Crystal, Symmetry, Method, Remark, Result, experiment
amorphous Ta51Cu27N22, -, r2SCAN, a learned potential made the glass; not converged, Seebeck coefficient (300 K) -0.8 μV/K, -
Ba4NiTa10O30, C2, r2SCAN+U shifted to the HSE06 gap, -, "direct optical absorption onset E_onset at 1 μm⁻¹ 4.33 eV; computed offset of the absorption onset above the band gap 0.40 eV; direct optical absorption onset E_onset at 10 μm⁻¹ 4.93 eV; direct absorption coefficient at 589 nm 0.00 per μm; ideal solar cell efficiency η (thickness L = 0.5 μm, direct absorption) 0.0 %", -
La6PAs5, C2/m, r2SCAN, doubtful: the gap is so narrow that the bands may be crossed or inverted, computed lowest direct bandgap 0.398 eV, -
YF3, Pmmn, r2SCAN, doubtful, hole effective mass (harmonic mean over directions) 1.828 mₑ, -
(11-21)-oriented Ti3Cu4Al2 surface, P-3m1, r2SCAN, -, specific surface energy 2.00 J/m², -
copper metaborate (CuB2O4), I-42d, HSE06, -, optical dielectric constant 3.15; n 1.77; birefringence 0.023; sub-gap reflectivity R 0.078; optical polarizability 6.16 Å³ per formula unit, "refractive index 1.75 (at 589 nm), size of the birefringence 0.0031 (at 800 nm, 293 K, static birefringence at the 1.55 eV probe energy)"
BeZn3S4, P-43m, r2SCAN, -, hole effective mass (harmonic mean over directions) 0.478 mₑ; alloy formation enthalpy from the F-43m parent compounds ZnS and BeS 19.46 meV atom⁻¹, -
BiIn3Te4, Immm, r2SCAN+rVV10, -, CIELAB lightness L* 79; a* value 1; b* -6; colour coordinate C* (CIELAB) 6, -
SnSiO4, I41md, PBEsol, -, bulk modulus 216 GPa, -
Sr2Ni2In3, C2/m, r2SCAN, -, real part of the dielectric constant at a wavelength of 633 nm -2.7; ε″(633 nm) 16, -
Ti4GaSiC2, P-6m2, PBEsol, -, DOS within ~0.2 eV of EF 0.353 states/eV per atom, -
SrCo2Ga, Pmmn, PBEsol, -, spin polarisation in the vicinity of the Fermi level -42.48 %; maximum atom-resolved spin moment 1.231 Bohr magnetons, -